Calculations on alpha-titanium (ε_biax = +2.4% in the (10-10) plane, all other strains zero) with GFN1-xTB (tight binding) yield an E_strained − E_unstrained of 23.70 meV atom⁻¹ and an average in-plane stress (tensile positive) of 7.444 GPa.
With r²SCAN+rVV10, we obtain for indium monobromide (space group Cmcm, orthorhombic) a unit cell dimension a of 4.515 angstrom, a unit-cell parameter b of 12.204 angstrom and a lattice parameter c of 4.516 angstrom. In experiments on it, a = 4.46, b = 12.39, c = 4.73 Å (diffraction, on the paper's own axes).
Calculations on KRbSiSe2S (space group C2/m, monoclinic) with r²SCAN+rVV10 shifted to the HSE06 gap yield a long-wavelength refractive index of 1.97, an electronic part of the relative permittivity (εel) of 3.89, a n at 589 nm of 2.04, a long-wavelength Δn of 0.152, a birefringence at a wavelength of 589 nm of 0.185 and an Abbe no. of 20.
With DFT-r2SCAN, we obtain for Ti4AgN2 (space group Cmcm) an enthalpy of formation of -1.14 eV per atom.